Measured properties

Q: What unit cell volume has been measured for UV2O6 (P-31m, 9 atoms per cell, diffraction)?
A: 102.4 Å³.

Task: give the experimental result for Na2LiAlF6 (P21/c, Z = 2, 293 K, diffraction).
Answer: unit cell volume 212.6 Å³

Task: give the experimental result for K3GdAs2S8 (C2/c, 56 atoms per cell, 200 K, diffraction).
Answer: unit cell volume 1529 Å³

Task: give the experimental result for NdAlO3 (R-3c, hexagonal axes, Z = 6, neutron powder diffraction).
Answer: unit cell volume 317.2 Å³

Task: give the experimental result for NaOsF6 (R-3, hexagonal axes, 24 atoms per cell, powder XRD).
Answer: unit cell volume 367.1 Å³

Q: What unit cell volume has been measured for Ga3Lu (Cu3Au type, Pm-3m, Z = 1)?
A: 73.56 Å³.

Task: give the experimental result for Rb4Sn2Au7 (R-3m, hexagonal axes, 39 atoms per cell, diffraction).
Answer: unit cell volume 1165 Å³

Q: What unit cell volume has been measured for Fe2O3 (corundum (alpha), R-3c, hexagonal axes, Z = 6, hexagonal setting, literature diffraction)?
A: 302.1 Å³.

Task: give the experimental result for Ba2V3O9 (P21, 28 atoms per cell, diffraction).
Answer: unit cell volume 411.5 Å³

Task: give the experimental result for Pb2ClOF (Cmme, 20 atoms per cell, diffraction).
Answer: unit cell volume 412.3 Å³

Task: give the experimental result for H2C3S2 (P21/c, Z = 4, 98 K, diffraction).
Answer: unit cell volume 387.7 Å³

Task: give the experimental result for Mg2Sn (antifluorite, Fm-3m, 12 atoms per cell).
Answer: unit cell volume 307.5 Å³